Simulation summary

* ordered NaTa0.5Nb0.5O3 in P4mm, no. 99: DFT-PBE lowest optical phonon at the zone centre (negative if imaginary) -111.2 cm⁻¹, mean electronic relative permittivity 5.191
* Ag3FeCl6 (silver iron chloride) in C2/m, no. 12: r2SCAN+rVV10 volume 21.9 Å³/atom
* Na2Al2Sb2O7 in P-3m1: DFT-HSE06 volume 16.0 Å³/atom
* dimethylgermanium dimethoxide (430 °C): B3LYP-D3(BJ) saddle energies with OrbMol vibrations in transition-state theory log10 of the selectivity for oxide 1.91
* antifluorite disodium selenide, +2% (001) biaxial strain: GW (G0W0 from PBE) calculated band gap 3.55 eV
* potassium lanthanum sulfide in R-3m, no. 166: GW (G0W0 from PBE) calculated band gap 4.09 eV; vs experiment: KLaS2 (R-3m): band gap 3.82 eV (doped, band edge in photoluminescence excitation)
* ordered Hf0.5Zr0.5N in P-6m2, no. 187: DFT-PBEsol resistivity times mean free path, ρλ (in the basal plane) 27.48 10⁻¹⁶ Ω m², resistivity times mean free path, ρλ (along c) 6.507 10⁻¹⁶ Ω m², Poisson's ratio (Hill average) 0.250, longitudinal speed of sound in a polycrystal 6.770 km/s, transverse speed of sound in a polycrystal 3.907 km/s, elastic Debye temperature 570.5 K
* LaRh2Si2N in I4/mmm, no. 139: isotropic Eliashberg theory in PBEsol superconducting temperature by isotropic Eliashberg theory 1.7 K
* Ag2BaS2 (silver barium sulfide) in P-3m1, no. 164: r2SCAN+rVV10 density 5.86 g/cm³, energy above competing phases 10 meV/atom, cohesive energy 4.00 eV/atom
* LiScS2 in I41/amd: DFT-r2SCAN calculated band gap 1.66 eV
* ordered Zr0.5Ti0.5PCl in Pm, no. 6, two-dimensional crystal, layer count 3: MACE-MPA-0+D3(BJ) (machine-learned potential) cleavage energy 0.33 J/m2
* GaF3 in R-3c: DFT-PBE density 4.20 g/cm³, energy above competing phases -2585 meV/atom, cohesive energy 4.11 eV/atom; vs experiment: density 4.47 g/cm³ (rhombohedral), cohesive energy 4.35 eV per atom (heats of formation)
* ordered NbAs0.5P0.5 in Imm2, no. 44: PET-OMat-S (machine-learned potential) volume 17.0 Å³/atom
* TlCuZrSe3 (thallium copper zirconium selenide) in Cmcm, no. 63: DFT-r2SCAN electronic permittivity by r2SCAN 11.35
* GaAs with 10^19.3 magnesium dopant atoms per cubic centimetre, synthesized at 1000 °C with the anion share set to 0.65: VASP (PBEsol with hybrid band edges) log10 of the holes per cm³ 19.28, acceptor level 0.0203 eV, log10 of the solubility per cm³ 19.25, supersaturation 0.0218 eV
* LiMnCrF6 (lithium manganese chromium fluoride) in P42nm, no. 102: DFT-HSE06 calculated least direct gap 4.91 eV, density 3.63 g/cm³; vs experiment: LiMnCrF6 (trigonal, P321): density 3.698 g/cm³ (X-ray density)
* KZnAs in P63/mmc: PET-OMAD-S (machine-learned potential) shear modulus (Hill average) 23.06 GPa, Young's modulus (Hill average) 57.04 GPa, elastic constant C11 100.6 GPa, elastic constant C12 32.25 GPa, elastic constant C13 12.29 GPa, elastic constant C33 44.06 GPa
* YGaN2 (yttrium gallium nitride) in P-4m2, no. 115: DFT (LDA) formation energy -1.12 eV/atom
* hcp elemental magnesium: PET-OMAD-S (machine-learned potential) elastic constant C44 18.27 GPa, highest zone-centre vibration of the computed cell 250.5 cm⁻¹, Poisson's ratio (Hill average) 0.266, longitudinal speed of sound in a polycrystal 5.853 km/s, transverse speed of sound in a polycrystal 3.303 km/s, elastic Debye temperature 388.0 K; vs experiment: C44 16.4 GPa (hcp, single crystal), Poisson's ratio 0.28 (hcp, 298 K), longitudinal speed of sound 5770 m/s (mean value), transverse speed of sound 3.05 km/s (drawn, annealed), Debye temperature 400 K (calorimetric, low-temperature limit)
* Mn2Be4As2Te3 in I-4m2, no. 119: r2SCAN+rVV10 formation energy -0.37 eV/atom
* ordered In0.5Al0.5As0.5Sb0.25P0.25 in P1, no. 1, P1 ordered phase, 67% dissimilar pairs: DFT-PBEsol (remark: doubtful) hole mass (harmonic mean over directions) 0.112 m_e
* Ga2GeTe in Pmc21, no. 26: r2SCAN+rVV10 density-of-states mass of the electrons 0.42 mₑ, electron mass in the lightest direction 0.21 mₑ, electron mass in the heaviest direction 0.37 mₑ, electrons' distance to the next band at their edge 0.29 eV, density-of-states mass of the holes 0.94 mₑ, hole mass in the lightest direction 0.59 mₑ
* Sr2FePtO6 (strontium iron platinum oxide) in P4mm, no. 99: r2SCAN+U volume 12.2 Å³/atom
* Mn3Sn2 intermetallic in Pnma, no. 62: DFT-r2SCAN net magnetic moment 2.12 μB/atom